DFT results

Br (space group Cmce) | DFT (LDA) | cell volume per atom: 27.5 Å³ per atom [experiment: volume = 33.99 Å³/atom (250 K, diffraction)]
intermetallic VCu4ZnAl2 (space group P4/mmm) | DFT-r2SCAN | mean atoms-in-molecules (AIM) charge on V: 0.92 e | mean atoms-in-molecules (AIM) charge on Cu: -0.93 e | mean atoms-in-molecules (AIM) charge on Zn: 0.08 e | mean atoms-in-molecules (AIM) charge on Al: 1.37 e
ordered Mg0.5Zn0.5Se (space group I-42d), p-type transport | r2SCAN + SOC | thermoelectric power at 600 K and a carrier density of 1e+18 cm⁻³: 652 μV K⁻¹ | thermoelectric power at 600 K and a carrier density of 1e+19 cm⁻³: 455 μV K⁻¹ | thermoelectric power at 600 K and a carrier density of 1e+20 cm⁻³: 263 μV K⁻¹ | thermoelectric power at 600 K and a carrier density of 1e+21 cm⁻³: 111 μV K⁻¹
ordered Sn0.5Ge0.5S0.25Se0.75 (space group Pm), (001) plane strained biaxially by +2% | r2SCAN+rVV10 (remark: without LO-TO splitting) | highest phonon wavenumber at q = 0 (without LO–TO splitting): 262 cm^-1
CrO24P6Sb2Ti3 (space group P1) | r2SCAN+U | C45: -4.1 GPa | C46: -2.3 GPa | C56: -7.3 GPa
rhodium germanide (Rh2Ge) (space group P-62m) | PET-OMAD-S (machine-learned potential) | polycrystalline shear modulus in the Voigt-Reuss-Hill approximation: 59.40 GPa | modulus of elasticity (Hill average): 163.4 GPa | single-crystal elastic constant C11: 295.5 GPa | single-crystal elastic constant C12: 212.9 GPa | single-crystal elastic constant C13: 174.1 GPa | single-crystal elastic constant C33: 269.6 GPa
ordered Sc0.9375In0.0625WN3 (space group R3) | r2SCANh | magnetic moment per atom: 0.00 μB per atom
FrRb4F5 (space group C2/m) | DFT-r2SCAN | formation energy per atom: -2.84 eV per atom
lithium magnesium vanadium oxide (LiMg4V3O12) (space group I-42d) | r2SCAN shifted to the HSE06 gap | real part of the refractive index at 589 nm with the electric field perpendicular to c: 2.04 | RI at 589 nm (along c): 1.96
intermetallic MgAg6Ga (space group P4/mmm) | DFT-r2SCAN (remark: metallic, and in good metals electrons carry most of the heat) | K/G: 3.56 | longitudinal wave speed cL: 3.80 km s⁻¹ | transverse acoustic velocity: 1.72 km s⁻¹ | mean sound speed: 1.93 km s⁻¹ | T_Debye: 223 K | minimum lattice thermal conductivity: 0.60 W/mK
intermetallic MnFeCo2Ga4 (space group C2/m) | r2SCAN + SOC | Fe orbital moment for magnetization along the b axis: 0.065 μB | Co orbital moment for magnetization along the b axis: 0.075 μB | Fe orbital moment for magnetization along [−0.01 0 1]: 0.062 μB | Co orbital moment for magnetization along [−0.01 0 1]: 0.074 μB
3C-CSi | optB88-vdW | a: 4.381 Å [experiment: a = 4.358 Å (β)]
calcium platinum germanide (Ca4Pt7Ge6) (space group Im-3m) | DFT-r2SCAN | cell volume per atom: 17.9 Å³ per atom
intermetallic CaAu4Zn9 (space group I4/mcm) | DFT-r2SCAN | spectral reflectance R(λ) at 450 nm: 64 % | spectral reflectance R(λ) at 550 nm: 67 % | spectral reflectance R(λ) at 633 nm: 66 % | spectral reflectance R(λ) at 650 nm: 67 %
intermetallic MgSc2Zr (space group P4/mmm) | DFT (LDA) | formation energy per atom: -0.05 eV per atom
AsPS4Te2 (space group P1) | DFT (LDA) (remark: doubtful) | hole effective mass (harmonic mean over directions): 0.705 m_0